At the r²SCAN+rVV10 level, Tl2YPuS4 (P2/m) shows a Pu spin moment magnitude (with SOC) of 4.52 Bohr magnetons.

At the r²SCAN level, orthorhombic lead pyroantimonate (Ima2) shows an εs of 24.2.

At the HSE level, BeCN2 (R-3m) shows a calculated band gap of 3.66 eV.

At the optB86b-vdW level, trigonal diantimony trisulfide (P3̄m1) shows a cell volume per atom of 24.8 Å^3/atom. As measured, Sb2S3 (Pnma) has a volume of 24.38 Å³/atom (293 K, diffraction).

At the r²SCAN+U level, orthorhombic K₂CuO₂ (Immm) shows a site magnetic moment (max.) of 0.59 Bohr magnetons, a magnetization of 0.00 T and an energy advantage of parallel spin alignment over the best alternative arrangement of -5 meV per magnetic atom.

According to r²SCAN, hexagonal Zr₅TiGa₃ (P6₃/mcm) has an electric field gradient (EFG) Vzz at titanium nuclei of -1.14 ×10²¹ V/m², an asymmetry parameter of the electric field gradient at Ti of 0.02, an unsigned quadrupole coupling constant (QCC) of Ti of 6.80 MHz, a maximum titanium nuclear quadrupole resonance (NQR) frequency of 1.46 MHz, an electric field gradient (EFG) Vzz at gallium nuclei of -3.16 ×10²¹ V/m² and an asymmetry parameter of the electric field gradient at Ga of 0.01.

At the GGA-PBEsol level, post-perovskite MgGeO3 (Cmcm) shows a lowest zone-center optical phonon frequency (negative if imaginary) of 121.3 cm^-1, a relative permittivity εr (electronic contribution, averaged over directions) of 4.020 and a mean long-wavelength refractive index of 2.005. As measured, MgGeO3 (phase not stated) has a refractive index of 1.759 (at 589 nm, greatest principal value).

According to r²SCAN+rVV10 shifted to the HSE06 gap, gamma-indium sesquiselenide (P6₁) has a calculated excess of the optical onset over the energy gap of 0.15 eV, an E_onset (direct absorption, α = 10/μm) of 2.98 eV, an α_direct at λ = 589 nm of 0.98 per μm and a maximum theoretical PV efficiency for a 0.5-micrometer-thick absorber (direct absorption only) of 19.8 %.

According to r²SCAN, monoclinic Sr₂GdSbO₆ (P2₁/c) (300 K) has a phonon frequency at which cumulative κ_lat reaches 50% of the total of 56 cm^-1 and a phonon frequency at which cumulative κ_lat reaches 90% of the total of 168 cm^-1.

According to r²SCAN, CdSc2S4 (Fd-3m) has an ion-clamped dielectric constant of 6.47, an ionic contribution to the dielectric constant of 8.33, a n of 2.54, a birefringence of 0.000, a reflectivity below the band gap of 0.190 and a clamped-ion polarisability of 24.1 Å³ per formula unit.

At the r²SCAN+rVV10 with HSE06 band edges level, CsCl(110) covered by Au(110) (remark: this method failed a lab check: a barrier's change between two metals on one substrate) shows an n-SBH of 3.27 eV and a p-SBH of 3.32 eV.

At the r²SCAN with HSE06 band edges level, a vanadium self-interstitial in triclinic BaV₈O₂₁ (P1̄) (remark: further charges may be stable) shows a ZPL for capture of a valence-band hole (initial charge state +4) of 1.88 eV, a lattice relaxation energy for hole capture by the +4 charge state of 0.85 eV, an average phonon energy for hole capture in charge state +4 of 83 meV, a lower-bound estimate of the Huang–Rhys parameter S for hole trapping in charge state +4 of 10.2, a classical hole capture barrier from the configuration coordinate diagram (initial charge +4) of 0.31 eV and a PL peak position for radiative hole capture by the +4 charge state of 1.03 eV.

At the HSE level, the (101) face of anti-Ruddlesden-Popper Sr₄P₂O (I4/mmm) (outermost layer Sr, subsurface P, from the bulk band edges) shows a surface ionization potential (IP) of 2.79 eV.

According to r²SCAN+rVV10, trigonal ordered W₀.₅Mo₀.₅Te₀.₅Se₀.₅S (P3m1) has a real part ε1 of the complex permittivity for 633 nm light of 18 and an ε2 at 633 nm of 8.1.

According to r²SCAN, orthorhombic SrRh₅As₂ (Immm) has a width of the energy range where the principal components of Re ε differ in sign of 0.00 eV and an average interband ε₂ between 800 and 2500 nm of 42.

According to GGA-PBEsol, cubic NaAg₃TiS₄ (P4̄3m) has an εs of 7.7.

At the HSE level, monoclinic Sr₂Y₄Cu₂Fe₂O₁₃ (C2/c) shows a calculated smallest valence-to-conduction band separation at the same k-point of 3.01 eV.

At the GGA-PBEsol level, tetragonal Sr₂MgAl (P4mm) (remark: doubtful) shows a D(E) averaged from about 0.2 eV below to about 0.2 eV above EF of 0.849 states/eV per atom.

According to r²SCAN, a neutral Co vacancy (site 3 of 3) in La2Co3NiSi4 (P-4m2) (30-atom cell, from the pure elements) has a defect formation enthalpy ΔHf of 1.47 eV.

According to r²SCAN+rVV10, NiB(010)/In₂O₃(110) (remark: this method failed a lab check: work of separation) has a work of separation W_sep of 1.35 J/m².

According to r²SCAN+rVV10, Bi2OS2 (P4/nmm) has a sum of the 0 K compliance matrix elements S11 and S12 of 5.22 1/TPa, an elastic compliance constant s13 at T = 0 K of -2.21 1/TPa and an elastic compliance constant s33 at T = 0 K of 13.6 1/TPa.

According to r²SCAN+rVV10, Pnma LaYO3(110) on 6H SiC(0001)B has a work of separation W_sep of 2.48 J/m², a shortest interatomic distance across the interface of 1.61 Å and a dipole potential step across the interface of -3.05 eV.

At the r²SCAN level, monoclinic ErAuO₃ (P2₁/m) (remark: 4f levels left out) shows an energy above the convex hull of 0.0 meV/atom, a D_calc of 11.03 g/cm3 and a heat of formation with spin-orbit effects included of -2.121 eV/atom.

At the LDA level, substitutional Zn on the Cu site in tetragonal Ca₄Cu (P4̄2₁c) (doped with 25% zinc) shows a D(E) averaged from about 0.4 eV below to about 0.4 eV above EF of 0.953 states/eV per atom.